1. Zr4C3N (space group Pm-3m): LDA volume 12.3 Å3/atom
2. 3R-calcium disilicide (space group No. 166): SCAN (remark: doubtful: it includes the strain energy of another functional's geometry) formation energy -0.40 eV atom⁻¹ [expt.: CaSi2 (6-layer polytype, R-3m): formation enthalpy = -113.4 kJ/mol (powder, 298 K, Knudsen effusion mass spectrometry and microbalance)]
3. B2 cobalt aluminide (space group No. 221), +1.6% equibiaxial strain in (001), other strain components zero: PBE DOS within ~0.2 eV of E_F 0.483 states/eV per atom, mean magnitude of the group velocity on the Fermi surface 2.963 10⁵ m/s, direction-averaged Drude plasma frequency 3.885 eV, intraband plasma frequency ω_p (E ∥ ab) 3.912 eV, unscreened plasma frequency along c 3.830 eV, direction-averaged ρλ 17.29 10⁻¹⁶ Ω m²
4. CsNiTlAs2 (space group Cmcm): r2SCAN ε_∞ 13.91
5. L10 AuCu: PBE volume 15.0 Å3/atom [expt.: volume = 14.39 Å³/atom (diffraction)]
6. BiSb₃Sn₄O₁₄ (space group No. 166): mBJ calculated direct band gap 3.089 eV
7. ScAuGa (space group No. 189): r2SCAN mass per unit volume 9.48 g/cm^3, E_coh per atom 4.23 eV atom⁻¹, electronic DOS g(E_F) 0.22 per eV per atom
8. MgHgZnS₃ (space group No. 156): PET-MAD-S 1.6 (machine-learned potential) formation energy -0.79 eV atom⁻¹
9. sodium yttrium oxide (space group No. 166), temperature: 300, grain: 20: Boltzmann equation in r²SCAN orientation-averaged phonon thermal conductivity at 300 K from r²SCAN Boltzmann transport calculations 8.31 W/m·K, smallest principal value of the lattice thermal conductivity tensor at 300 K from the Boltzmann transport equation with r²SCAN 4.30 W/m·K, highest-to-lowest directional ratio of lattice thermal conductivity κ_l at 300 K obtained by solving the BTE with r2SCAN force constants 2.40, r2SCAN BTE mode-averaged phonon linewidth normalized by frequency at 300 K 2.3 %, fraction of the phonon thermal conductivity carried by interband tunneling at 300 K (r2SCAN BTE) 2 %, κ_L (r2SCAN, T = 300 K, grain size 20 nm) 4.1 W/m·K
10. HfTiSi₄ (space group No. 13), (001) slab, 6.3 Å thick film: PBE calculated energy band gap 0.00 eV
11. RuO2 (space group I41/amd): PET-MAD-S 1.6 (machine-learned potential) volume 11.9 Å3/atom [expt.: RuO2 (P42/mnm): volume = 10.46 Å³/atom (diffraction)]
12. Mg(HF)₂(BF₄)₂ (space group No. 14): r²SCAN+rVV10 mass per unit volume 2.49 g/cm^3, energy relative to competing phases 20 meV per atom, E_coh per atom 4.72 eV atom⁻¹
13. cubic cerium dioxide, (001) plane strained biaxially by +1%: PBEsol (remark: without LO-TO splitting) top zone-centre optical mode 441 cm-1 [expt.: unstrained CeO2 (fluorite, Fm-3m): highest zone-centre phonon = 465 cm⁻¹]
14. titanium (space group No. 191): r2SCAN DOS within ~0.2 eV of E_F 0.793 states/eV per atom, mean magnitude of the group velocity on the Fermi surface 2.218 10⁵ m/s, direction-averaged Drude plasma frequency 2.727 eV, intraband plasma frequency ω_p (E ∥ ab) 2.692 eV, unscreened plasma frequency along c 2.797 eV, direction-averaged ρλ 19.42 10⁻¹⁶ Ω m² [expt.: Ti (P63/mmc): plasma energy = 2.52 eV (Drude fit by eye to infrared optical constants)]
15. copper iron sulfide (space group No. 26): r2SCAN calculated energy band gap 0.48 eV [expt.: CuFeS2 (I-42d): band gap = 0.53 eV]
16. Cs6CdC48 (space group P2/m): PBEsol volume 14.0 Å3/atom